Calculated properties

r2SCAN+rVV10 shifted to the HSE06 gap gives Ba6BiSb2P (P21/c) a n (λ = 589 nm, E at 62° to c) of 3.73, a RI at 589 nm (vibration direction 27° from a) of 3.76 and a refractive index for 589 nm light polarised parallel to the b-axis of 3.97.

HSE06 predicts that a vacancy of Ge next to interstitial H in α-quartz GeO2 (P3121) (remark: v_Ge–H_i(-3) may not be converged; v_Ge–H_i can rearrange into a lower defect; v_Ge(-4) may not be converged; v_Ge can rearrange into a lower defect; the host may rearrange around H_i(-1)) has an association energy for n-type limit, E<sub>F</sub> = E<sub>c</sub> (energy released on pairing) of 2.76 eV.

r2SCAN predicts that YHf<sub>2</sub>Ga<sub>2</sub> (P4/mbm) has a density of states at the Fermi energy including spin-orbit interaction of 0.75 per eV per atom.

r2SCAN+U gives RbMn(PO<sub>4</sub>)<sub>2</sub> (P-1) an electron density-of-states effective mass of 2.4 m₀, a N<sub>C</sub> (300 K) of 9.2e+19 cm⁻³, an energy distance to the next-lowest conduction band with the same spin orientation of 1.78 eV, a separation between E<sub>c</sub>↑ and E<sub>c</sub>↓ of 2.66 eV, a m<sub>h</sub> of 3.3 m₀ and an effective hole mass for density of states calculations of 4.6 m₀.

WC predicts that the (100) surface of VO (P4/nmm) (slab thickness = 4.2 Å) has a density of states within about 0.2 eV of the Fermi energy of 1.030 states/eV per atom.

EAM (force field) predicts that Ti<sub>2</sub>CoAl<sub>2</sub> (R3m) has a Hill shear modulus of 32.99 GPa, a Hill Young's modulus E<sub>H</sub> of 88.21 GPa, a C<sub>11</sub> of 156.5 GPa, a C<sub>12</sub> of 76.24 GPa, a C<sub>13</sub> of 54.32 GPa and a C<sub>33</sub> of 135.2 GPa.

r2SCAN gives Zr2VAl3 (R-3m) a min. optical phonon freq. at Γ (imag. as negative) of 142.7 cm^-1.

r2SCAN+rVV10 gives Cs<sub>2</sub>SiSe<sub>3</sub> (C2/m) a C<sub>46</sub> of 0.6 GPa.

r2SCAN predicts that Rh<sub>2</sub>Pd<sub>2</sub>SbAs (P4mm) has a density of states at the Fermi energy including spin-orbit interaction of 0.14 per eV per atom.

r2SCAN predicts that La<sub>2</sub>Mg<sub>6</sub>Ga<sub>3</sub> (P-62m) (remark: metallic, and in good metals electrons carry most of the heat) has a bulk/shear modulus ratio of 1.98, a longitudinal sound velocity of 4.54 km/s, a shear sound velocity of 2.49 km/s, an average sound velocity of 2.78 km/s, a Debye characteristic temperature of 286 K and a κ<sub>L</sub>,min of 0.63 W m⁻¹ K⁻¹.

As measured, CrP3O9 (P21/c) has a volume of 14.56 Å³/atom (diffraction). r2SCAN+U predicts that CrP<sub>3</sub>O<sub>9</sub> (P2<sub>1</sub>/c) has a volume per atom of 14.7 A^3/atom.

r2SCAN+U predicts that SrLaMnSnO<sub>6</sub> (P1) has a C<sub>24</sub> of -1.9 GPa, a C<sub>25</sub> of -2.9 GPa, a C<sub>26</sub> of -19.2 GPa, a C<sub>34</sub> of -6.2 GPa, a C<sub>35</sub> of 0.9 GPa and a C<sub>36</sub> of 1.3 GPa.